DFT results

With r²SCAN, we obtain for HfFe<sub>4</sub>As<sub>2</sub> (P4<sub>2</sub>/mnm, No. 136) a local magnetic moment on Hf of -0.20 Bohr magnetons and a local magnetic moment on Fe of 2.59 Bohr magnetons.
With r²SCAN, we obtain for NaZnAsO<sub>4</sub> (P6<sub>3</sub>, No. 173) an electric field gradient V<sub>zz</sub> at Zn of 2.24 ×10²¹ V/m², a (V<sub>xx</sub> − V<sub>yy</sub>)/V<sub>zz</sub> at the Zn site of 0.46, an absolute value of eQV_zz/h at the zinc nucleus of 6.61 MHz, a highest pure quadrupole resonance frequency of zinc of 1.91 MHz, an electric field gradient V<sub>zz</sub> at As of -1.26 ×10²¹ V/m² and a (V<sub>xx</sub> − V<sub>yy</sub>)/V<sub>zz</sub> at the As site of 0.77.
Calculations on TaNSe (R-3m, No. 166) (for T = 600 K) with r²SCAN+rVV10 yield a cubic anharmonicity of the forces at classical thermal amplitudes as a percentage of the harmonic term of 19, a four-phonon scattering as a percentage of all scattering of heat-carrying phonons of 7 and a percent of lattice heat conduction due to interband phonon tunneling of 1.
Calculations on LaAgAu<sub>4</sub> (F-43m, No. 216) with HSE06 yield a calculated VBM–CBM gap of 0.00 eV.
With r²SCAN, we obtain for Nb<sub>2</sub>Mn (I4/mmm, No. 139) a bulk modulus B<sub>0</sub> of 210 GPa.
With an estimate of Ce³⁺'s light (r²SCAN+U ΔSCF and a learned potential's force constants), we obtain for LaYO3 (Ibca) an estimated Ce³⁺ Stokes shift of 0.52 eV and an estimated FWHM of each of the two Ce³⁺ emission bands at 300 K of 311 meV.
With HSE06, we obtain for HfPSe (P4/nmm, No. 129) a calculated VBM–CBM gap of 0.00 eV.
Calculations on C<sub>4</sub>H<sub>7</sub>LiO<sub>6</sub> (P2<sub>1</sub>/c, No. 14) with r²SCAN+rVV10 yield a stiffness matrix element C<sub>44</sub> of 4.1 GPa, a stiffness matrix element C<sub>55</sub> of 14.9 GPa, a stiffness matrix element C<sub>66</sub> of 6.6 GPa, a stiffness matrix element C<sub>15</sub> of -2.0 GPa, a stiffness matrix element C<sub>25</sub> of -0.9 GPa and a stiffness matrix element C<sub>35</sub> of -0.2 GPa.
With AM05, we obtain for a (010)-cut slab of GaAl<sub>2</sub>N<sub>3</sub> (t<sub>film</sub> ≈ 14 Å, surface ∥ parent {110}_cubic, outermost Al → In) an E<sub>vac</sub> − E<sub>VBM</sub> of 5.17 eV.
With r²SCAN, we obtain for Sr<sub>2</sub>IrZn<sub>3</sub> (Fmmm, No. 69) an iridium 5d occupation number per atom of 8.8, an occupied Ir 5d band centre relative to E<sub>F</sub> of -1.88 eV, a zinc 3d occupation number per atom of 10 and an occupied Zn 3d band centre relative to E<sub>F</sub> of -7.44 eV.
With HSE06, we obtain for TaSb<sub>3</sub>O<sub>8</sub> (Pc, No. 7) an ε<sub>∞</sub> of 4.75, a refraction index of 2.18, a birefringence of 0.122, a reflectivity below the band gap of 0.138 and an α<sub>el</sub> of 21.2 Å³ per formula unit.
Calculations on Hf<sub>3</sub>TaRu<sub>2</sub> (P4/mmm, No. 123) with r²SCAN yield a plasma energy of 4.79 eV, a √⟨v_F²⟩ of 4.92 ×10⁵ m/s, a ρλ of 11.2 ×10⁻¹⁶ Ω m², a minimum plasma energy ħω_p of 3.59 eV, a Drude plasma energy (maximum over directions) of 5.29 eV and a ρλ product along the best axis of 9.17 ×10⁻¹⁶ Ω m².